Calculated properties

Rb4LiH5 (space group R-3m) by PET-MAD-S 1.6+D3(BJ) (machine-learned potential) (remark: doubtful: the cell is unstable against strain in DFT) → elastic stiffness c11 9.53 GPa, elastic stiffness c12 25.50 GPa, elastic stiffness c13 9.64 GPa, elastic stiffness c33 32.55 GPa, elastic stiffness c44 14.84 GPa
BaSnN2 (space group I-42d) by PET-OMat-S (machine-learned potential) → elastic stiffness c11 174.6 GPa, elastic stiffness c12 52.08 GPa, elastic stiffness c13 64.53 GPa, elastic stiffness c33 63.93 GPa, elastic stiffness c44 -8.58 GPa
wurtzite indium mononitride by GGA-PBEsol → elastic stiffness c11 216.1 GPa, elastic stiffness c12 107.7 GPa, elastic stiffness c13 88.98 GPa, elastic stiffness c33 223.2 GPa, elastic stiffness c44 48.32 GPa [measured: C12 = 104 GPa (wurtzite, 300 K); InN (P63mc): C11 = 225 GPa (film, grazing-incidence inelastic x-ray scattering), C13 = 108 GPa (film, grazing-incidence inelastic x-ray scattering), C33 = 265 GPa (film, grazing-incidence inelastic x-ray scattering), C44 = 55 GPa (film, grazing-incidence inelastic x-ray scattering)]
MgTiN₂ (space group P3m1) by PET-OMat-S (machine-learned potential) → elastic stiffness c11 -80.05 GPa, elastic stiffness c12 533.4 GPa, elastic stiffness c13 66.90 GPa, elastic stiffness c33 394.8 GPa, elastic stiffness c44 6.22 GPa
Co₂PdGeSi₂ (space group P4/mmm) by MACE-MPA-0 (machine-learned potential) (remark: doubtful: it relaxed to a cell whose proportions differ from the given one's by over 8%) → elastic stiffness c11 292.2 GPa, elastic stiffness c12 149.9 GPa, elastic stiffness c13 164.7 GPa, elastic stiffness c33 263.7 GPa, elastic stiffness c44 -9.18 GPa
Ba₂CN₂H₂ (space group P3̄m1) by PET-OMat-S (machine-learned potential) → elastic stiffness c11 58.64 GPa, elastic stiffness c12 25.30 GPa, elastic stiffness c13 28.60 GPa, elastic stiffness c33 58.53 GPa, elastic stiffness c44 -35.21 GPa
Au3B2 (space group R-3c) by PET-OMAD-S (machine-learned potential) → elastic stiffness c11 132.5 GPa, elastic stiffness c12 203.1 GPa, elastic stiffness c13 172.9 GPa, elastic stiffness c33 220.6 GPa, elastic stiffness c44 -423.5 GPa
In6PN4Sb (space group P3m1) by PET-MAD-S 1.6 (machine-learned potential) → elastic stiffness c11 117.8 GPa, elastic stiffness c12 66.86 GPa, elastic stiffness c13 29.98 GPa, elastic stiffness c33 70.22 GPa, elastic stiffness c44 0.06 GPa
Li3AgAl4O8 (space group R-3m) by GGA-PBEsol (remark: doubtful: the cell is unstable against strain in DFT) → elastic stiffness c11 279.0 GPa, elastic stiffness c12 74.11 GPa, elastic stiffness c13 43.40 GPa, elastic stiffness c33 414.6 GPa, elastic stiffness c44 -12.70 GPa
ferrous orthotitanate (space group Imma) by GGA-PBE (remark: in the model cell's axes, which needn't be the real crystal's) → elastic stiffness c11 204 GPa, elastic stiffness c12 116 GPa, elastic stiffness c13 131 GPa, elastic stiffness c33 212 GPa, elastic stiffness c44 39.4 GPa, elastic stiffness c66 27.2 GPa
Ag₃Sn₄ (space group P3̄m1) by PET-OMat-S (machine-learned potential) → elastic stiffness c11 51.00 GPa, elastic stiffness c12 59.38 GPa, elastic stiffness c13 47.19 GPa, elastic stiffness c33 67.15 GPa, elastic stiffness c44 16.67 GPa